DFT results

| Crystal | Symmetry | System | experiment | Functional | Result |
|---|---|---|---|---|---|
| WB(001) (I4₁/amd) grown on CsS(011) (Immm) | - | - | - | r²SCAN+rVV10 | closest atomic contact across the interface 3.56 Å; potential step due to the interface dipole 1.89 eV |
| Y₂Mn₁₂P₇ | #174 | - | - | DFT-r2SCAN | largest spin magnetic moment in an atom-centered sphere 3.74 μB |
| ZnInGaTe₂Se₂ | #1 | - | - | r²SCAN+rVV10 and r²SCAN | Froehlich coupling parameter of the electron polaron 0.349; E_b (electron polaron) 8.4 meV; polaron effective mass m*_p (electron) 0.16 m0; average LO phonon energy 24 meV |
| TbAl3(BO3)4 | R32 | - | - | DFT-r2SCAN | Froehlich coupling parameter of the electron polaron 6.03; average LO phonon energy 68 meV |
| Y₈C₃Se₃S | #166 | - | - | DFT-r2SCAN | ε_2^inter(0.5 eV) 20; ε_2^inter(0.75 eV) 11; ε_2^inter(1 eV) 7.9; ε_2^inter(1.25 eV) 6.5; ε_2^inter(1.5 eV) 4.4; ε_2^inter(2 eV) 8.5 |
| rhombohedral Bi | #166 | +1.5% [11̄00] uniaxial strain | unstrained Bi (R-3m): volume = 35.39 Å³/atom (diffraction) | DFT-HSE06 | volume 36.1 A^3/atom |
| SrCdGe₂As₄ | #1 | - | - | PET-OMat-S (machine-learned potential) | bulk modulus B_0 38 GPa |
| LaCuOTe (102) surface | #129 | terminated by CuO over Te, from the bulk band edges | - | DFT-HSE06 | surface electron affinity χ 2.10 eV |
| LiMgPtGe | #216 | - | - | DFT-r2SCAN | volume 14.9 A^3/atom |
| ordered Hf₀.₈Ti₀.₂S₀.₂Se₁.₈ | #8 | 2D sheet, 2 ML | - | PET-OMAD-S+D3(BJ) (machine-learned potential) | cleaving energy 0.77 J m⁻² |
| NaCl(110) (Fm3̄m) grown on LaRhO₃(001) (Pnma), fit 2 | - | - | - | r²SCAN+rVV10 | ideal work of separation (W_sep) 1.07 J m⁻²; closest atomic contact across the interface 2.11 Å; potential step due to the interface dipole -1.48 eV |
| In₅Ga₇ | #1 | - | - | DFT-r2SCAN | per-atom electron population of the occupied Ga(4p) states 2.0; band center ε_4p − E_F of occupied Ga states -3.71 eV |
| HfZrPd4Al2 | P-6m2 | - | - | DFT-r2SCAN | ε_2^inter(3 eV) 16; ε_2^inter(5 eV) 8.2 |
| Sr₂PdGa₅ | #63 | - | - | DFT-r2SCAN | volume 21.8 A^3/atom |
| Co3V2O8 | Cmc21 | - | - | r²SCAN+U | net spin moment 0.69 μB per atom |
| RbPbIO₆ (101̄0) surface | #182 | terminated by Pb (out of PbI) over 2 O, 2 O, I (out of PbI) and 2 O | - | DFT-r2SCAN | mean of the two principal surface stresses (tension positive) 0.3 N/m |